Formula, Symmetry, Case, Theory, Result, experimental value
Ge2TeSe, P4/mmm, +0.5% uniaxial strain along [110], r2SCAN+rVV10, "energy relative to the unstrained cell 0.292 meV/atom; uniaxial stress, positive in tension 0.902 GPa", -
LaPd9Au3, C2/m, -, r²SCAN, nearest neighbours (Pd–Pd) 2.64 Å; nearest neighbours (Pd–Au) 2.68 Å; nearest neighbours (La–Pd) 3.21 Å, -
VRh, P2/m, -, HSE, lowest optical phonon at the zone centre (negative if imaginary) 125.3 cm⁻¹, -
orthorhombic ordered MnAs0.25P0.75, Pmm2, -, r²SCAN, "electrons per atom (filled shells, P 3p) 4.0; band centre from the Fermi level (filled shells, P 3p) -4.05 eV", -
orthorhombic ordered Mg0.2Zn0.8O, Imm2, "bands: hse06, direction: fastest, kelvin: 600, field: 100, length: 50", ensemble Monte Carlo (on r2SCAN's valleys corrected by HSE06), maximum drift velocity of electrons at 600 K 2.20 10⁷ cm/s; field at which electrons reach 90% of their maximum velocity at 600 K 290 kV/cm; drift velocity of electrons at 100 kV/cm and 600 K 0.81 10⁷ cm/s; mean energy of electrons at 100 kV/cm and 600 K 0.096 eV; mean velocity of electrons over their first 50 nm at 100 kV/cm and 600 K 0.76 10⁷ cm/s; electron mobility along the field by Monte Carlo at 600 K 95 cm²/(V s), -
tetragonal Ba5FSi3, I4/mcm, -, r²SCAN, field gradient Vzz (F) 0.26 ×10²¹ V/m²; field gradient's asymmetry (F) 0.00, -
orthorhombic Mo2B (dimolybdenum boride), Fddd, (131)-oriented surface, r²SCAN, surface energy 3.04 J/m2, -
InAlVF6, P312, "(2-1-14) surface, ending in F over InAlVF4, from the bulk band edges", r2SCAN+U, surface electron affinity 2.53 eV, -
SrAl4O7, C2/c, +1% biaxial strain in the (001) plane, r²SCAN, "energy relative to the unstrained cell 1.752 meV/atom; mean in-plane stress, positive in tension 2.102 GPa", -
orthorhombic BaFe2HoO5, Pmma, -, r2SCAN+U, "electrons per atom (filled shells, Ba 5p) 5.9; band centre from the valence band top (filled shells, Ba 5p) -12.67 eV; electrons per atom (filled shells, Ho 5d) 1.2; band centre from the valence band top (filled shells, Ho 5d) -4.40 eV; electrons per atom (filled shells, Fe 3d) 6.0; band centre from the valence band top (filled shells, Fe 3d) -4.85 eV", -
monoclinic CaWO4 (calcium tungstate), P2/c, -, DFT-LDA, volume 12.0 Å³/atom, "CaWO4 (I41/a): volume = 13.02 Å³/atom (298 K, diffraction)"
tetragonal SrLaGaO4 (strontium lanthanum gallate), I4mm, "vacancy on the Ga sublattice (V_Ga), growth conditions giving the lowest defect formation energy", r2SCAN with HSE06 band edges, formation energy with Fermi level at valence band top (charge +3) 2.04 eV; formation energy with Fermi level at valence band top (charge +1) 3.24 eV; formation energy with Fermi level at valence band top (charge -1) 6.09 eV; formation energy with Fermi level at valence band top (charge -2) 7.10 eV; formation energy with Fermi level at valence band top (charge -3) 9.01 eV, -